In experiments on unstrained MnGe (P213), the Sommerfeld coefficient is 16 mJ/(mol K²).
Q: What does PBEsol+DMFT give for MnGe in P213 (+3% uniaxial strain along [001], other dimensions held)?
A: The Sommerfeld coefficient γ is 23.28 mJ/(mol K²).

Q: What does DFT-r2SCAN give for SrMg in Pm-3m?
A: The 50 K vibrational entropy is 14.4 J/(mol K), the 100 K vibrational entropy is 37.2 J/(mol K), the 200 K vibrational entropy is 67.8 J/(mol K), the 298 K vibrational entropy is 87.0 J/(mol K), the 600 K vibrational entropy is 121.4 J/(mol K) and the 1000 K vibrational entropy is 146.8 J/(mol K).